Simulation summary

Task: estimate the HSE result for a neutral vacancy on the Ca sublattice (V_Ca) in Ca2AsI in R-3m, No. 166 (pure-element reservoirs, 28-atom supercell) (remark: doubtful: it includes the strain energy of another functional's geometry).
Answer: formation energy 4.7 eV

Task: estimate the r²SCAN result for Hf3TiC4 in Cmmm, No. 65.
Answer: λep 0.212 and 300 K electron mean free path 20.36 nm

Q: What does r²SCAN give for Sr2Cu3O4Cl2 in I4/mmm?
A: The C11 is 217 GPa, the C12 is 87.9 GPa, the C13 is 27.5 GPa, the C33 is 45.7 GPa, the C44 is 17.2 GPa and the C66 is 48.7 GPa.

Q: What does vdW-DF-cx give for NbVN2 in Imm2, No. 44 (uniaxial strain ∥ [001]: +2.4%)?
A: The electronic density of states near the Fermi level (within about 0.2 eV) is 0.154 states/eV per atom and the average vF is 2.696 10⁵ m/s.

Q: What does r²SCAN give for Ca2Cu3 in Cmce, No. 64 (remark: metallic, and in good metals electrons carry most of the heat)?
A: The B/G is 2.39, the speed of sound (longitudinal) is 4.43 km s⁻¹, the transverse speed of sound is 2.30 km s⁻¹, the average sound velocity is 2.57 km s⁻¹, the Debye temperature is 283 K and the minimum lattice contribution to the thermal conductivity is 0.69 W m⁻¹ K⁻¹.

Task: estimate the r²SCAN result for Pd5PtZn4 in P4/mmm, No. 123.
Answer: first-neighbor distance r(Pd–Zn) 2.58 angstrom and first-neighbor distance r(Pd–Pt) 2.81 angstrom

Q: What does r²SCAN give for NaGa(TeO3)2 in Pbca, No. 61?
A: The n(Te 5p) per atom summed over filled states is 1.9, the centroid of the occupied Te 5p PDOS (E_VBM = 0) is -4.18 eV, the n(O 2p) per atom summed over filled states is 5.0 and the centroid of the occupied O 2p PDOS (E_VBM = 0) is -2.65 eV.

Q: What does r²SCAN give for the (11-20) alpha-Ti surface?
A: The r2SCAN molecular adsorption energy of H2O is -0.97 eV.

Q: What does r²SCAN give for CrRh4AuGa2 in P4/mmm, No. 123?
A: The C11 is 280 GPa, the C12 is 150 GPa, the C13 is 185 GPa, the C33 is 260 GPa, the C44 is 113 GPa and the C66 is 91.7 GPa.

Q: What does r²SCAN give for NiRh2Zn4 in I4/mmm, No. 139?
A: The C11 is 207 GPa, the C12 is 122 GPa, the C13 is 128 GPa, the C33 is 236 GPa, the C44 is 101 GPa and the C66 is 96.7 GPa.

Task: estimate the r²SCAN result for BaZn2(BO3)2 in P212121.
Answer: maximum e33 over all directions 0.12 C/m2, effective d33 along the optimum direction 1.7 pC/N, maximum shear piezoelectric response d_shear 10.5 pC/N, magnitude of dh 0.0 pC/N, highest longitudinal piezoelectric coefficient g 16.9 mV m/N and max. thickness-mode k² 0.1 %

Q: What does r²SCAN give for Ag2Ta4O11 in R-3c, No. 167?
A: The mean on-site force constant Φii of Ag is 30 N/m, the mean on-site force constant Φii of Ta is 459 N/m and the mean on-site force constant Φii of O is 231 N/m.

Q: What does r2SCAN with spin–orbit coupling give for LaMn3Sc4O12 in Im-3, No. 204?
A: The Mn orbital magnetic moment (spin quantization axis along a) is -0.010 μB.

Task: estimate the HSE06 with spin–orbit coupling result for conduction electrons in AgAlSnTe4 in I-4, No. 82.
Answer: Seebeck coefficient S at T = 900 K and doping concentration 1e+18 cm⁻³ -530 μV/K, Seebeck coefficient S at T = 900 K and doping concentration 1e+19 cm⁻³ -346 μV/K, Seebeck coefficient S at T = 900 K and doping concentration 1e+20 cm⁻³ -177 μV/K and Seebeck coefficient S at T = 900 K and doping concentration 1e+21 cm⁻³ -89 μV/K

Task: estimate the r2SCAN with spin–orbit coupling result for electrons in RbTl(SO4)2 in R32.
Answer: Seebeck coefficient S at T = 300 K and doping concentration 1e+18 cm⁻³ -546 μV/K, Seebeck coefficient S at T = 300 K and doping concentration 1e+19 cm⁻³ -349 μV/K, Seebeck coefficient S at T = 300 K and doping concentration 1e+20 cm⁻³ -166 μV/K and Seebeck coefficient S at T = 300 K and doping concentration 1e+21 cm⁻³ -34 μV/K

Q: What does r²SCAN give for Mg3BN3 in P4/mmm, No. 123 (uniaxial strain ∥ [001]: -2.4%) (remark: without LO-TO splitting)?
A: The highest Γ-point phonon frequency is 1801 cm^-1.

Task: estimate the r2SCAN+rVV10 result for FeOCl-type ZrNI.
Answer: volume 24 Å³ per atom

Task: estimate the HSE result for Co at the Zr position (Co_Zr) in Zr2ON2 in P1, No. 1 (1a (0.53, 0.27, 0.33)).
Answer: (+1/0) defect level above the top of the valence band 0.41 eV, (+1/0) defect level below the bottom of the conduction band 2.24 eV, (0/−1) defect level above the top of the valence band 0.50 eV, (0/−1) defect level below the bottom of the conduction band 2.15 eV, (−1/−2) defect level above the top of the valence band 1.09 eV and (−1/−2) defect level below the bottom of the conduction band 1.56 eV

Task: estimate the GW (G₀W₀@HSE06) result for zinc-blende ZnS.
Answer: calculated bandgap energy 3.8 eV
When ZnS (F-43m) is measured, the band gap is 3.7 eV (zincblende, 300 K).

Q: What does r²SCAN give for the (001) surface of YIr2Si2 in I4/mmm?
A: The work function φ is 2.8 eV.

Q: What does PBEsol+DMFT give for 1T-VTe2 in P-3m1 (-3% biaxial strain in the (0001) plane)?
A: The maximum long-time d-shell magnetic moment in the paramagnetic phase is 0.851 μB, the instantaneous d-shell moment (maximum over sites) is 2.091 μB and the QP mass enhancement is 1.811.

Task: estimate the r2SCAN with HSE06 band edges result for interstitial La (La_i) in monoclinic La2SiO5.
Answer: (+3/+2) defect level above the top of the valence band 4.38 eV, (+3/+2) defect level below the bottom of the conduction band 1.86 eV, (+2/+1) defect level above the top of the valence band 4.60 eV, (+2/+1) defect level below the bottom of the conduction band 1.63 eV, (+1/0) defect level above the top of the valence band 5.14 eV and (+1/0) defect level below the bottom of the conduction band 1.09 eV

Q: What does r²SCAN give for AsSe2 in C2?
A: The net spin moment is 0.0 μB/atom.

Task: estimate the HSE result for CaZn2N2 in P-3m1, No. 164.
Answer: calculated smallest direct band-gap energy Eg,dir 1.94 eV
In the lab, it shows a band gap of 1.92 eV (trigonal, isostructural to CaMg2N2, ceramic, 300 K, photoluminescence).

Q: What does HSE give for CaBeF4 in I41/a (temperature: 100)?
A: The phonon thermal conductivity along c at 100 K from Boltzmann transport calculations with the HSE06 hybrid functional is 10.83 W m⁻¹ K⁻¹.

Q: What does r²SCAN give for Mn3NiRh4 in Pmmm, No. 47?
A: The volume is 13 Å³ per atom.

Task: estimate the r²SCAN result for CaCu5-type LaNi5.
Answer: spin magnetic moment of Ni 0.49 μB

Q: What does r²SCAN give for 119Sn Mössbauer spectroscopy of Ce3Pb5Sn2 in Cmmm, No. 65?
A: The chemical isomer shift of tin relative to SnO2 or CaSnO3 is 2.21 mm/s, the quadrupole splitting (QS) at the Sn site is 1.76 mm/s, the principal component of the electric field gradient at the tin site is -19.7 ×10²¹ V/m² and the (Vxx − Vyy)/Vzz at the Sn site is 0.69.

Task: estimate the r²SCAN result for BaBiF5 in Pbcm, No. 57.
Answer: hull distance 49 meV per atom, cohesive energy of the solid 4.52 eV/atom, theoretical density 5.86 g/cm3 and formation energy E_f calculated with spin–orbit coupling (SOC) -3.203 eV/atom

Task: estimate the r²SCAN result for Ba2InNpO6 in Fm-3m, No. 225.
Answer: electron effective mass 2.30 m0

Task: estimate the r2SCAN with spin–orbit coupling result for holes in Ca3Ga2P4 in C2/c.
Answer: largest ratio of power factor to scattering time at 300 K 2.6 ×10¹⁰ W/(m K² s), largest ratio of power factor to scattering time at 600 K 7.2 ×10¹⁰ W/(m K² s) and largest ratio of power factor to scattering time at 900 K 14 ×10¹⁰ W/(m K² s)

Task: estimate the r2SCAN+U result for SrV2(PO4)2·2H2O in C2/m, No. 12.
Answer: first-neighbor distance r(H–O) 0.97 angstrom, first-neighbor distance r(P–O) 1.52 angstrom, first-neighbor distance r(V–O) 2.12 angstrom and first-neighbor distance r(Sr–O) 2.61 angstrom